We ran r²SCAN on trigonal YSiBO₅ in P3₁, no. 144 (remark: signs depend on the cell's orientation) and found that its piezoelectric tensor component e11 is 0.28 C/m², its piezoelectric tensor component e14 is 0.03 C/m², its piezoelectric tensor component e15 is 0.03 C/m², its piezoelectric tensor component e22 is -0.06 C/m², its piezoelectric tensor component e31 is -0.37 C/m² and its piezoelectric tensor component e33 is 0.08 C/m². We ran r2SCAN + SOC on p-type conduction in trigonal bismuth oxysulfide (Bi₂O₂S) in P3̄m1, no. 164 and found that its thermopower at 300 K for a doping level of 1e+18 cm⁻³ is 627 μV/K, its thermopower at 300 K for a doping level of 1e+19 cm⁻³ is 431 μV/K, its thermopower at 300 K for a doping level of 1e+20 cm⁻³ is 250 μV/K and its thermopower at 300 K for a doping level of 1e+21 cm⁻³ is 100 μV/K. When monoclinic Ba₅InSe₆ in C2/m, no. 12 is calculated with r2SCAN+rVV10, the m*h (6° off [101̄]) is 7.7 m_0, the m*h (6° off [101]) is 10 m_0 and the hole effective mass along the b axis is 12 m_0. We ran r²SCAN on rhombohedral zinc silicate (Zn₂SiO₄) in R3̄, no. 148 and found that its root mean square atomic displacement (Zn, ∥ c, 298 K) is 0.081 Å, its u_rms of Zn perpendicular to c at 298 K is 0.090 Å, its root mean square atomic displacement (Si, ∥ c, 298 K) is 0.068 Å, its u_rms of Si perpendicular to c at 298 K is 0.076 Å, its root mean square atomic displacement (O, ∥ c, 298 K) is 0.087 Å and its u_rms of O perpendicular to c at 298 K is 0.099 Å. We ran GGA-PBEsol on AgIn2PSe2 in I-4m2 (-0.5% biaxial strain in the (001) plane) (remark: without LO-TO splitting) and found that its highest-frequency Γ mode without LO–TO splitting is 309 cm⁻¹. We ran r2SCAN+rVV10 on amorphous As25Ge24Te51 (remark: a learned potential made the glass; this method failed its lab check; its conductivities tend to be low) and found that its Allen–Feldman thermal conductivity κAF at 300 K is 0.137 W m⁻¹ K⁻¹ and its thermal diffusivity coefficient at 300 K is 0.109 mm²/s. When cubic HfVPt₆ in Fm3̄m, no. 225 is calculated with r²SCAN, the maximum on-site magnetic moment is 1.84 μ_B, the magnetization is 0.15 T, the absolute DOS spin polarization at EF is 51 % and the energy gain of the FM state over the most stable alternative spin configuration is 75 meV per magnetic atom. When triclinic CuB₂S₄O₁₆ in P1̄, no. 2 is calculated with HSE, the high-frequency dielectric constant is 2.45, the refractive index n is 1.57, the birefringence Δn is 0.070, the reflectance R (hν < Eg) is 0.049 and the optical polarizability is 21.3 Å³ per formula unit. When antisite As on the In sublattice in cubic ordered In₀.₈₇₅Al₀.₁₂₅As in F4̄3m, no. 216 (site at 0 0 0, multiplicity 4, Wyckoff letter a) is calculated with HSE (remark: further charges may be stable), the (2+/+) charge transition level above the VBM is 0.46 eV and the (2+/+) charge transition level below the CBM is 0.23 eV. When cubic GaCr₄Te₈ in F4̄3m, no. 216 is calculated with r2SCAN+rVV10, the average Bader volume of Ga is 18.5 Å^3, the average Bader volume of Cr is 12.2 Å^3 and the average Bader volume of Te is 35.7 Å^3. We ran LDA on SrYAlGa3 in R3m and found that its DOS within ~0.4 eV of EF is 0.484 states/eV per atom and its energy relative to the composition-weighted average of SrYAl₄ and SrYGa₄ in their F4̄3m forms is -11.76 meV atom⁻¹. When orthorhombic Rb₄Ge(P₂Se₆)₂ in Pca2₁, no. 29 is calculated with GGA-PBEsol, the a is 14.419 Å, the b is 7.178 Å and the c-axis lattice parameter is 24.154 Å. Experimentally, Rb4Ge(P2Se6)2 (Pca21) has a = 14.188, b = 7.357, c = 24.291 Å (293 K, diffraction, on the paper's own axes). When the (110) surface of Sn3Se4 in C2/m (3.8 Å film) is calculated with MS-B86bl, the calculated band gap is 0.61 eV. We ran HSE on trigonal RbNiInCl₆ in P312, no. 149 and found that its magnitude of the largest Ni magnetic moment within atomic spheres is 1.70 μ_B. When monoclinic C₁₁H₉ClCuN₉ in P2₁/m, no. 11 is calculated with r2SCAN+rVV10, the 11 component of the elastic stiffness tensor in Voigt notation is 24.2 GPa, the 12 component of the elastic stiffness tensor in Voigt notation is 12.9 GPa, the 13 component of the elastic stiffness tensor in Voigt notation is 13.5 GPa, the 22 component of the elastic stiffness tensor in Voigt notation is 35.9 GPa, the 23 component of the elastic stiffness tensor in Voigt notation is 20.2 GPa and the 33 component of the elastic stiffness tensor in Voigt notation is 19.7 GPa. We ran r2SCAN on a learned potential's paths on V migration by the vacancy mechanism in V2C in P-3m1 (path: the easiest that leads in all three directions) and found that its migration barrier Em for 3D percolation is 4.18 eV. We ran r²SCAN on tetragonal HfMoCo₄ZnAl in P4/mmm, no. 123 and found that its average volume per atom is 13.1 Å3/atom. We ran r²SCAN on the (110) surface of TiNb2Cu in P4mm (4.6 Å film) and found that its electron work function is 4.30 eV. When rhombohedral Sn₄Bi₂Sb in R3̄m, no. 166 is calculated with r2SCAN+rVV10, the bulk modulus B is 47 GPa. We ran r²SCAN on Ca8Ga2Si in C2/m and found that its rigidity modulus is 18.4 GPa, its Young modulus is 45.2 GPa, its Poisson's ratio ν is 0.23, its density ρ is 2.43 g/cc, its K is 26.5 GPa and its AU is 1.4. When Cs2Nd2PaS6 in C2/m is calculated with r2SCAN+rVV10 (remark: 4f levels left out), the ΔE_hull is 19 meV atom⁻¹, the density ρ is 4.47 g/cc, the net magnetisation without the 4f contribution is 1 μB per formula unit and the DFT+SOC formation energy is -2.060 eV atom⁻¹. When monoclinic MoSi₂O₇ in Cc, no. 9 is calculated with r2SCAN+U, the magnetic moment per atom is 0.00 μB/atom. We ran r²SCAN on tetragonal ZrTiPdAg in P4mm, no. 99 and found that its 4d-projected electron count per Ag site in the occupied bands is 9.7 and its Ag 4d-band center vs. EF (occupied states) is -5.29 eV. When C16H14O2 in P21 is calculated with r2SCAN+rVV10, the minimum C–H interatomic distance is 1.08 Å, the minimum C–O interatomic distance is 1.23 Å and the NN C–C separation is 1.33 Å.